formula & space group & functional & result & expt. \\
\hline
LaNbO₄ & #88 & r2SCAN & calculated direct-gap volume deformation potential a_V -0.82 eV; incompressibility K 117 GPa & LaNbO4 (C2/c): bulk modulus = 111 GPa (high-pressure study to 3.3 GPa) \\
IrWSe₄ & #8 & r2SCAN+rVV10 & calculated direct-gap volume deformation potential a_V 0.62 eV; logarithmic derivative of the magnetic moment with respect to volume 0.81; incompressibility K 36.0 GPa & - \\